DFT results

NaMn<sub>2</sub>AsTe (P4mm, tetragonal)
functional: r2SCAN+rVV10
calculated minimum vertical gap between the valence and conduction bands: 1.12 eV

CaTeO<sub>3</sub> (P6<sub>3</sub>mc, hexagonal)
functional: PBE
volume per atom: 19.7 Å³/atom
measured: CaTeO3 (P-1): volume 16.41 Å³/atom (200 K, diffraction)

cristobalite-type BPO<sub>4</sub>, (001) plane strained biaxially by +1.5%, remaining dimensions unchanged
functional: PBEsol
m<sub>e</sub>*: 0.58 m_0

RbZn<sub>2</sub>SbAs (P4/mmm, tetragonal)
functional: r2SCAN+rVV10
volume per atom: 25.8 Å³/atom

Zr<sub>2</sub>VN<sub>3</sub> (P-3m1, trigonal)
functional: r2SCAN
remark: doubtful
lowest optical phonon frequency at Γ (imaginary shown as negative): 145.0 cm-1

hcp Li (P63/mmc)
functional: r2SCAN
elastic Debye temperature θ<sub>D</sub>: 380.4 K
measured: Debye temperature 355 K (hcp, calorimetric, low-temperature limit)

delafossite CuGaO<sub>2</sub>, at 5 GPa
functional: PET-OMAD-S (machine-learned potential)
bulk modulus: 185 GPa
measured: CuGaO2 (delafossite, R-3m) at ambient pressure: bulk modulus 202 GPa (powder)

Hf<sub>3</sub>NbB<sub>8</sub> (P6/mmm, hexagonal)
functional: PET-OMAD-S (machine-learned potential)
polycrystalline shear modulus in the Voigt-Reuss-Hill approximation: 204.8 GPa
isotropic Young's modulus in the Voigt–Reuss–Hill (VRH) scheme: 473.8 GPa
elastic stiffness coefficient c<sub>11</sub>: 538.0 GPa
elastic stiffness coefficient c<sub>12</sub>: 50.09 GPa
elastic stiffness coefficient c<sub>13</sub>: 140.8 GPa
elastic stiffness coefficient c<sub>33</sub>: 346.4 GPa